First-principles data

- TaSeBr<sub>2</sub> in Cmcm, No. 63: rev-vdW-DF2 density 6.29 g/cc, signed distance to the hull of all other phases (positive above) 148 meV per atom, DOS at E<sub>F</sub> 0.37 per eV per atom
- Tl3Cu2Se3 in P4mm: PBEsol with the coupling to phonons electronic heat capacity coefficient γ<sub>el</sub> 5.94 mJ/(mol K²)
- YNi<sub>2</sub>B<sub>2</sub>C in I4/mmm, No. 139, -2% biaxial strain parallel to (001): MACE-MPA-0 (machine-learned potential) V/N 11 A^3/atom
- α-Hf: r2SCAN meta-GGA density of states within about 0.2 eV of the Fermi energy 0.670 states/eV per atom, direction-averaged Drude plasma frequency 4.287 eV, intraband plasma energy for polarisation parallel to the basal plane 4.213 eV, c-axis unscreened plasma energy 4.431 eV, direction-averaged ρλ 14.09 10⁻¹⁶ Ω m², ρλ figure of merit for basal-plane transport 15.27 10⁻¹⁶ Ω m²
- zb-MnAs: r2SCAN meta-GGA largest local moment 3.93 Bohr magnetons, magnetisation μ<sub>0M</sub> 1.00 T, magnitude of the spin polarisation of the Fermi-level density of states 100 % [experiment: MnAs (NiAs type, P63/mmc): ordered moment 3.5 μB (powder, for Mn, 130 K, magnetic form factor extrapolated to zero scattering vector, neutron diffraction); MnAs (P63/mmc): saturation magnetisation 1.09 T (extrapolated to 0 K)]
- Lu<sub>2</sub>TaW<sub>2</sub>Si<sub>4</sub> in P2<sub>1</sub>/c, No. 14: DFT (PBE) V/N 17 A^3/atom
- RbCl2 in I4/mmm: r2SCAN meta-GGA density 2.45 g/cc, signed distance to the hull of all other phases (positive above) 18 meV per atom, E<sub>coh</sub> per atom 2.65 eV per atom
- HgZnTe<sub>2</sub> in R3m, No. 160: MACE-MPA-0 (machine-learned potential) min. optical phonon freq. at Γ (imag. as negative) 30.64 cm-1
- Ca<sub>2</sub>Co<sub>2</sub>GaC in Immm, No. 71: r2SCAN meta-GGA shear modulus 35 GPa, modulus of elasticity 93 GPa
- silver subfluoride (Ag<sub>2</sub>F) in P-3m1, No. 164: DFT (PBEsol) ρ(300 K) 14 μΩ-cm [experiment: resistivity 90.9 μΩ cm (in the basal plane, 295 K, conductivity, along metallic layers)]
- scheelite SrWO4 in I41/a: r2SCAN, of the electrons alone, at long wavelengths optical index n 1.828, Δn 0.008 [experiment: refractive index 1.9157 (scheelite, single crystal, at 435.8 nm, along c, minimum deviation prism)]
- Cs<sub>2</sub>Cu<sub>3</sub>Si<sub>3</sub>P<sub>6</sub> in R32, No. 155: r2SCAN meta-GGA density 4.24 g/cc, E<sub>coh</sub> per atom 3.68 eV per atom, DOS at E<sub>F</sub> 0.29 per eV per atom
- Ag<sub>3</sub>Au<sub>3</sub>Sb<sub>2</sub>S<sub>6</sub> in P1, No. 1, gap: HSE06, wavelength: 589, thickness: 500: r2SCAN+rVV10 calculated Kane energy at the minimum direct band gap 0.29 eV
- LiClO<sub>4</sub> in Pmn2<sub>1</sub>, No. 31: r2SCAN+rVV10 V/N 11 A^3/atom [experiment: LiClO4 (Pnma): volume 12.05 Å³/atom (diffraction)]
- B2 YZn in Pm-3m, +3% uniaxial strain along [001]: r2SCAN meta-GGA min. optical phonon freq. at Γ (imag. as negative) 144.3 cm-1, phonon-limited in-plane resistivity ρ<sub>ab</sub> at 300 K 48.33 μΩ-cm, c-axis ρ<sub>e</sub>-ph at 300 K 34.79 μΩ-cm, e-ph coupling constant 0.590, mean free path of electrons at 300 K 3.017 nm [experiment: unstrained YZn (β' (ordered beta-brass type), Pm-3m): resistivity 30 μΩ cm (single crystal, 298 K, approximate value)]
- alpha-GeSe, 2D form, layer count 3: DFT-LDA cleavage energy E<sub>cl</sub> 0.5 J/m²
- PtS<sub>2</sub> in P-3m1, No. 164, 2D form, number of layers: 1: DFT (PBE) (remark: doubtful: it includes the strain energy of another functional's geometry) cleavage energy E<sub>cl</sub> -0.1 J/m²
- Mn<sub>2</sub>Cu<sub>3</sub>Ge in P6<sub>3</sub>/mmc, No. 194: r2SCAN meta-GGA magnetic moment per atom 0.0 μB per atom
- CsPb2ClF4 in P4mm: r2SCAN+rVV10 density 6.40 g/cc, signed distance to the hull of all other phases (positive above) 40 meV per atom, E<sub>coh</sub> per atom 3.97 eV per atom
- ZnIn<sub>2</sub>Se<sub>4</sub> in R3m, No. 160: r2SCAN+rVV10 density 5.56 g/cc, signed distance to the hull of all other phases (positive above) 66 meV per atom, E<sub>coh</sub> per atom 3.21 eV per atom [experiment: ZnIn2Se4 (defect chalcopyrite, I-4): density 5.44 g/cm³]
- LiMgGa in P-3m1, No. 164: r2SCAN meta-GGA density 3.15 g/cc, signed distance to the hull of all other phases (positive above) 143 meV per atom, E<sub>coh</sub> per atom 2.17 eV per atom, DOS at E<sub>F</sub> 0.25 per eV per atom
- NaTiH<sub>4</sub> in P4/nbm, No. 125: r2SCAN meta-GGA density 2.21 g/cc, E<sub>coh</sub> per atom 2.73 eV per atom
- beta-Sn, (001) in-plane biaxial strain of +2%, no out-of-plane cell relaxation: DFT (PBE) density of states within about 0.2 eV of the Fermi energy 0.492 states/eV per atom, average electron speed at the Fermi level 12.55 10⁵ m/s
- SrRhIrSi<sub>2</sub> in I-4m2, No. 119: r2SCAN meta-GGA density 8.14 g/cc, signed distance to the hull of all other phases (positive above) -6 meV per atom, E<sub>coh</sub> per atom 5.72 eV per atom, DOS at E<sub>F</sub> 0.24 per eV per atom
- HfNi<sub>4</sub>P<sub>2</sub> in P4<sub>2</sub>/mnm, No. 136: r2SCAN meta-GGA density 9.46 g/cc, signed distance to the hull of all other phases (positive above) -20 meV per atom, E<sub>coh</sub> per atom 5.34 eV per atom, DOS at E<sub>F</sub> 0.77 per eV per atom
- Li<sub>8</sub>Te<sub>3</sub>S in Pm-3m, No. 221: r2SCAN+D3(BJ) electron effective mass 0.35 m₀
- Ag<sub>2</sub>HgBr<sub>4</sub> in I-4, No. 82: r2SCAN meta-GGA density 5.50 g/cc, signed distance to the hull of all other phases (positive above) 31 meV per atom, E<sub>coh</sub> per atom 2.12 eV per atom
- ScLuF<sub>6</sub> in P2/m, No. 10: DFT (PBEsol) (remark: without LO-TO splitting) highest-frequency Γ mode without LO–TO splitting 513 cm-1
- Cs<sub>2</sub>InF<sub>5</sub> in P4/mmm, No. 123: r2SCAN meta-GGA V/N 24 A^3/atom
- Li7TlSe2 in I4/mmm, wavelength: 633, thickness: 10: DFT (PBE) CIELAB b* 9, C* value in CIELAB colour space 10, solar absorptance of a flat surface 59 %, T<sub>vis</sub> (10 nm film) 53 %, width of the photon-energy range with indefinite permittivity 1.12 eV
- PdBe in Pm-3m, on the lattice of PdCu: DFT (PBEsol) density of states within about 0.2 eV of the Fermi energy 0.469 states/eV per atom, average electron speed at the Fermi level 6.022 10⁵ m/s
- MnAl<sub>2</sub>O<sub>4</sub> spinel in Fd-3m, No. 227, double counting: following, kelvin: 600: PBEsol+DMFT at 600 K with no U on the anions relative DMFT spectral weight of the magnetic ions at the poorer gap edge (taken as 0 for no gap or a gap set by a wide band) 0.0 %